Computed values

We ran DFT-r2SCAN on Si on Al's site next to a vacancy of Al in θ-Al2O3 (C2/m) (remark: the host may rearrange around Si_Al–v_Al(-1)) and found that its binding energy (positive if they attract) (Si_Al(+1) + v_Al(-2) → Si_Al–v_Al(-1)) is 0.98 eV. When monoclinic MgFeF5 (P21/c) is calculated with r²SCAN+U, the energy above hull is 59 meV/atom and the density is 3.42 g/cm³. We ran DFT-r2SCAN on orthorhombic Tb2SiO4Se (Pbcm) (temperature: 600 K) and found that its lattice thermal conductivity (a) is 1.4 W/(m K), its lattice thermal conductivity (b) is 2.1 W/(m K) and its lattice thermal conductivity (c) is 1.3 W/(m K). When Li2CaBr4 (C2/m) is calculated with r²SCAN+rVV10, the distance to the next valence band is 0.21 eV. When the Mg_Sc defect in monoclinic Sm2CoScO6 (P21/c) is calculated with r²SCAN with HSE06 band edges (remark: further charges may be stable; 4f levels left out), the transition level above valence band (0/-1) is 0.65 eV and the transition level below conduction band (0/-1) is 3.65 eV. When the Al_Ge defect in hexagonal Y3CuGeS7 (P63) is calculated with r²SCAN with HSE06 band edges (remark: further charges may be stable), the transition level above valence band (0/-1) is 0.36 eV and the transition level below conduction band (0/-1) is 2.50 eV. We ran r²SCAN+rVV10 on the (100) surface of Cd2ZnS3 (Imm2) and found that its surface energy is 0.59 J/m². When monoclinic ScSeS (C2/m) is calculated with vdW-DF3-opt2 (remark: doubtful: it includes the strain energy of another functional's geometry), the energy of formation is -1.61 eV per atom. We ran r²SCAN+D4 on LiTlCl4 (C2/m) and found that its energy of formation is -1.32 eV per atom. We ran DFT-r2SCAN on the Ga_Zr–Sr_Zr pair in baddeleyite (ZrO2) (remark: the host may rearrange around Ga_Zr–Sr_Zr(-1); the host may rearrange around Sr_Zr(0)) and found that its binding energy (positive if they attract) (Ga_Zr(-1) + Sr_Zr(0) → Ga_Zr–Sr_Zr(-1)) is 1.43 eV. We ran r²SCAN+rVV10 on monoclinic CaPb2US6 (P21/c) and found that its calculated least direct gap is 1.00 eV and its calculated band gap with spin-orbit coupling is 0.76 eV. We ran r²SCAN + spin-orbit coupling on tetragonal SrSe2 (I4/mcm) (remark: The undoped crystal's own electrons and holes change the coefficient by 10 μV/K or more up to 10¹⁸ per cm³ at 900 K, and the second set's often at heavier doping and lower temperature too. Those values hang on the gap, and on giving electrons and holes the same relaxation time. r2SCAN usually makes a gap too narrow. HSE06 gives these bands a gap of 1.47 eV) and found that its undoped Seebeck coefficient (600 K) is -74 μV/K and its undoped Seebeck coefficient (900 K) is -64 μV/K. We ran r²SCAN+rVV10 on Cs2SrEuBi2 (P-4m2) and found that its sizes of spin moments (with spin-orbit coupling, Eu) is 6.94 μB. We ran r²SCAN+rVV10 on orthorhombic Na2PuCdSb2 (Pmc21) and found that its plasma frequency is 0.97 eV, its rms Fermi velocity is 1.72 ×10⁵ m/s, its resistivity times mean free path is 116 ×10⁻¹⁶ Ω m², its lowest plasma frequency is 0.83 eV, its highest plasma frequency is 1.04 eV and its resistivity times mean free path along best axis is 85.0 ×10⁻¹⁶ Ω m². We ran r²SCAN+rVV10 on monoclinic CdBiSb (C2) and found that its electrons per atom (filled shells, Sb 5s) is 1.8, its band centre from the Fermi level (filled shells, Sb 5s) is -9.16 eV, its electrons per atom (filled shells, Sb 5p) is 3.6 and its band centre from the Fermi level (filled shells, Sb 5p) is -2.74 eV. When RbInTe2 (I4/mcm) (at 300 K) is calculated with r²SCAN+rVV10, the lattice thermal conductivity (a) is 1.0 W/(m K), the lattice thermal conductivity (b) is 1.0 W/(m K) and the lattice thermal conductivity (c) is 2.4 W/(m K). When orthorhombic BaCu2Se2 is calculated with BEEF-vdW, the onset of strong absorption (10 per μm) is 1.851 eV, the reflectance at 589 nm is 33.38 %, the refractive index at 589 nm is 3.576, the extinction coefficient at 589 nm is 0.729, the refractive index at 193 nm is 1.756 and the extinction coefficient at 193 nm is 2.021. When cubic Pr3Au3Bi4 (I-43d) is calculated with r²SCAN+rVV10, the mean phonon frequency (Pr) is 97 cm-1, the mean phonon frequency (Au) is 83 cm-1 and the mean phonon frequency (Bi) is 87 cm-1. We ran r²SCAN+U shifted to the HSE06 gap on orthorhombic BaNdFe2O5 (Pmma) (remark: 4f levels left out) and found that its calculated onset above band gap is 0.57 eV, its onset of direct absorption at 10 per μm is 3.38 eV, its direct absorption at 589 nm is 0.19 per μm and its efficiency of an ideal solar cell 0.5 μm thick by direct absorption is 8.9 %. We ran DFT-r2SCAN on a (110)-oriented surface of tetragonal TiGaAl2 (I4/mmm) and found that its work function is 4.17 eV. When orthorhombic W3Zn2CdIn6 (Fmmm) is calculated with vdW-DF3-opt2, the energy of formation is 0.46 eV per atom. When C40 TaSi2 (P6422) (ε_[11-20] = +2%, uniaxial) is calculated with mTASK, the calculated band gap is 0.00 eV. When unstrained TaSi2 (P6422) is measured, the band gap is 0 eV (a metal, no gap). We ran DFT-r2SCAN on orthorhombic Ba2Pt2In (Immm) and found that its site moments (Pt) is 0.05 μB and its site moments (In) is 0.05 μB. We ran DFT-r2SCAN on ReB3 (P-3m1) and found that its energy of formation is -0.31 eV per atom.